Laboratory data

composition, source, unit-cell volume
"C6H4Cl5Mo2Se4 (R-3, hexagonal axes, Z = 9, 300 K, diffraction)", measured, "3575 Å³, or 18.92 Å³ per atom"
"KAs4IO6 (P6/mmm, 12 atoms per cell, diffraction)", measured, "221.5 Å³, or 18.45 Å³ per atom"
"RbBrF6 (K[AsF6] type, R-3, hexagonal axes, Z = 3, single crystal, 100 K, single-crystal XRD)", measured, "376.2 Å³, or 15.67 Å³ per atom"
"Ta7Fe3B8 (hexagonal Nb7Fe3B8 type, P6/mmm, Z = 1, powder X-ray diffraction)", measured, "195.5 Å³, or 10.86 Å³ per atom"